First-principles data

| formula | space group | case | theory | atomic volume [Å³/atom] | experimental value |
|---|---|---|---|---|---|
| Bi1 Rh2 Sb1 | P-6m2 | - | DFT-r2SCAN | 20.1 | - |
| YNi6Si4 | P-6m2 | - | DFT-r2SCAN | 12.4 | - |
| Nb2RuZn3 | P63/mmc | - | DFT-r2SCAN | 14.9 | - |
| Ge1 Pd1 Ti1 | P-62m | (0001) in-plane biaxial strain of +2.4% | DFT-PBEsol | 15.4 | unstrained Ge1 Pd1 Ti1 (P-62m): volume = 15.52 Å³/atom (293 K, diffraction) |